First-principles data

Within r²SCAN+rVV10 shifted to the HSE06 gap, SrGa₂Br₆ (space group R3) is found to have a RI at 589 nm (polarization ⊥ c) of 1.93 and a refractive index at 589 nm for light polarized along c of 1.92.

Within r²SCAN, TiCoNiGe (space group F-43m) is found to have a plasma energy ħω_p of 1.22 eV, an rms electron group velocity at EF of 1.30 ×10⁵ m/s and a λ × ρ0 of 53.8 ×10⁻¹⁶ Ω m².

Within r²SCAN, CaCu₃Ga₂ (space group P6/mmm) is found to have a volume per atom of 15.9 Å^3/atom.

Within HSE06 with r²SCAN's spin-orbit shift, PbBi2Te4 on PtO2 is found to have a calculated energy gap of PtO₂ of 3.43 eV.

MgS₅Br₄ (space group P1) was studied in a hybrid's calculation of manganese's light (HSE06 ΔSCF on r²SCAN+U's structure, scaled to measurement), where its emission energy Eem of Mn²⁺ equals 2.34 eV.

V₁₃Fe₃ (space group Amm2) was studied in r²SCAN+SOC, where its spin magnetisation equals 0.05 T.

MnNi₅Zn₆ (space group Immm) was studied in r²SCAN, where its volume per atom equals 12.0 Å^3/atom.

Within r²SCAN+rVV10, Ge2S3F2 (space group C2/c) is found to have a formation energy from the elements of -1.16 eV per atom.

Within r²SCAN+rVV10, MnPt₃Se₈ (space group R-3m) is found to have a Mn-site Vzz of 1.36 ×10²¹ V/m², a Mn quadrupolar asymmetry parameter ηQ of 0.01, a magnitude of e²qQ/h at the Mn site of 10.8 MHz and a highest ν_NQR(Mn) of 3.25 MHz.

Within HSE, Zn substituting for Ga (site 3 of 4) in CdGa5Al5O16 (space group Cm) (1 in 5) is found to have a calculated largest energy gap near the Fermi level of 3.633 eV, a calculated energy gap between occupied and unoccupied states of 0.042 eV, a cell spin magnetic moment of 1 μ_B and a highest spin magnetic moment among all atomic sites of 0.324 μ_B.

Within first-order quasi-harmonic phonons in HSE06 (with r²SCAN's k-mesh correction), Mg₄P₆N₁₂Te (space group R3m) is found to have a HSE06 volume at 300 K including vibrational effects of 13.23 Å^3/atom and a fraction of the positive contribution to thermal expansion canceled by modes with negative Grüneisen parameters at 300 K (HSE06) of 13 %.

a-Ca₆Al₃Ga was studied in r²SCAN (remark: a learned potential made the glass; this method failed its lab check), where its total thermal conductivity at 600 K equals 6.37 W m⁻¹ K⁻¹.

CaPdO₃(131) (space group Cmcm) was studied in r²SCAN, where its surface energy per unit area equals 1.62 J/m2.

Al₆NP₄As (space group P3m1) was studied in BEEF-vdW, where its C13 equals 44.83 GPa, its C33 equals 186.3 GPa, its C44 equals 39.52 GPa, its Poisson's ratio (Hill) equals 0.337, its empirical-model Hv equals 4.742 GPa and its longitudinal sound speed in the polycrystalline material equals 6.929 km s⁻¹.

LaAuO₂ (space group Immm) (300 K) was studied in r²SCAN, where its a-axis lattice thermal conductivity of a single 100 nm grain equals 4.4 W m⁻¹ K⁻¹, its intragrain lattice thermal conductivity along b for a grain size of 100 nm equals 4.2 W m⁻¹ K⁻¹ and its c-axis κph within one 100 nm crystallite equals 7.1 W m⁻¹ K⁻¹.

YFe₂B₂ (space group P-1) was studied in r²SCAN, where its average Bader volume per Y atom equals 14.5 Å^3, its average Bader volume per Fe atom equals 12.7 Å^3 and its average Bader volume per B atom equals 11.2 Å^3.

Within optPBE-vdW, NiCu4 (space group I4/m) (+1.2% biaxial strain in the (001) plane) is found to have a mean density of states in a window of roughly ±0.2 eV centred on EF of 0.439 states/eV per atom, an elastic strain energy of 1.222 meV/atom and an average in-plane stress (tensile positive) of 1.357 GPa.

Cu₂In₂TeS₃ (space group C2) was studied in r²SCAN, where its conduction-band density-of-states effective mass equals 0.080 m_0, its 300 K effective density of conduction-band states NC equals 5.7e+17 cm⁻³, its energy offset of the second conduction band from the first equals 1.68 eV, its hole effective mass mp* equals 0.88 m_0, its hole DOS mass mdh equals 1.3 m_0 and its effective density of states for holes at T = 300 K equals 3.9e+19 cm⁻³.

D022-MgAl₃ was studied in r²SCAN, where its hyperbolic spectral bandwidth Δ(ħω) equals 0.00 eV and its average interband contribution to Im(ε) in the 800–2500 nm range equals 60.

Within HSE, NdCuAl3 (space group I4mm) is found to have a calculated band gap of 0.00 eV.

LaAgCdSb₂ (space group P3m1) was studied in HSE (remark: without LO-TO splitting), where its top zone-centre optical mode equals 141 cm^-1.

Within GAM, Ga₃Al₃P₂Sb₄ (space group P3m1) (remark: without LO-TO splitting) is found to have a top zone-centre optical mode of 409 cm^-1.

Within r²SCAN, Ca2Ir2Ge2B (space group C2/m) is found to have an average Ca Bader charge of 1.43 e, an average Ir Bader charge of -1.34 e, an average Ge Bader charge of -0.18 e and an average B Bader charge of 0.19 e.

Within r²SCAN+rVV10, AgIn₃Sb₂Te₂ (space group P-4m2) is found to have a shear modulus G of 17.2 GPa, an elastic modulus of 45.8 GPa, a transverse contraction ratio of 0.33, a ρ of 5.79 g/cm³, a bulk modulus (K) of 44.9 GPa and a universal elastic anisotropy index of 0.69.